Calculated properties

At the r2SCAN level, Ag3CsS2 (C2/m) shows an E_hull of 21 meV per atom, an energy of cohesion of 3.04 eV/atom and a density ρ of 5.89 g cm⁻³.

According to r2SCAN, Hf2PdRuSb2 (I-42d) has a max. phonon frequency of 245 cm⁻¹, a frequency of the uppermost LO branch as q → 0 of 245 cm⁻¹, a DOS-weighted average phonon frequency ω_av of 149 cm⁻¹, an equivalent Debye temperature for the first phonon frequency moment of 286 K, a width of the widest forbidden frequency range between phonon bands of 0 cm⁻¹ and a zero-point vibrational energy (ZPVE) of 27.7 meV per atom.

At the MS-B86bl level, GaIr2Ti (Fm-3m) shows a volume of 14.4 Å^3/atom.

At the r2SCAN level, AlGaSe6Zn3 (R3) shows an incompressibility of 46 GPa.

According to PBEsol, AgCsF6Li (P-31c) (remark: doubtful: the average over energy may be far from the value at the Fermi level itself, and can even change the other way) has a density of states within about 0.4 eV of the Fermi energy of 0.603 states/eV per atom.

At the HISS level, ordered Sr1.75Ca0.25P (R3m) shows a volume of 42.2 Å^3/atom.

According to r2SCAN+rVV10, PtUSe4 (P2/m) has a nearest-neighbour bond length d(Pt–Se) of 2.58 Å and a nearest-neighbour bond length d(U–Se) of 2.75 Å.

According to HSE06, LaOPZn (R-3m) has a calculated minimum direct band gap of 1.99 eV, a calculated energy gap including spin-orbit interaction of 1.96 eV, a density ρ of 5.64 g cm⁻³ and an E_compound − E_competing phases of -106 meV per atom. As measured, LaOPZn (P4/nmm) has a band gap of 1.5 eV (approximate). As measured, LaOPZn (phase not stated) has an optical gap of 1.7 eV (direct allowed; weak absorption tail below 3 eV, assigned with bulk data and calculations, optical absorption).

At the r2SCAN level, AlTaZr (P63/mmc) shows a density ρ of 8.900 g cm⁻³, a mean distance to the closest neighbouring atom of 2.780 Å, a lattice parameter along the a axis of 4.791 Å, a c-axis length of 5.615 Å and an avg. NN distance at the Zr site (11 neighbors) of 2.957 Å.

According to r2SCAN+rVV10, Ge6Se8Sn (R-3) has an effective mass of conduction electrons within the a–b plane of 0.51 m₀ and an effective electron mass in the c direction of 4.0 m₀.

At the r2SCAN level, NbPTi2 (100) (Cmcm) (NbPTi2 termination above NbPTi2) shows a mean tensile surface stress (τ_11 + τ_22)/2 of 2.4 N/m.

According to HSE06, WO3 (Pbcn) has a volume of 13.8 Å^3/atom. Experiment gives WO3 (P21/c) a volume of 13.24 Å³/atom (diffraction).

At the vdW-DF3-opt2 level, Ge3Lu5 (P63/mcm) shows a volume of 22.5 Å^3/atom.

At the r2SCAN level, RuV2W (P4/mmm) shows an imaginary part of the interband dielectric function at 0.5 eV of 62, an imaginary part of the interband dielectric function at 0.75 eV of 126, an imaginary part of the interband dielectric function at 1 eV of 60, an imaginary part of the interband dielectric function at 1.25 eV of 45, an imaginary part of the interband dielectric function at 1.5 eV of 37 and an imaginary part of the interband dielectric function at 2 eV of 38.

According to r2SCAN shifted to the HSE06 gap + SOC, BiK2O8PW (Ibca) has a static refractive index n(0) of 1.80, a high-frequency dielectric constant of 3.25, a refractive index at a wavelength of 589 nm of 1.84, a birefringence in the long-wavelength limit of 0.037, a double refraction for 589 nm light of 0.039 and an Abbe number of 30.

According to r2SCAN+rVV10, BiClF10S2Sr6 (I4mm) has a magnetization M of 0.00 μB/atom.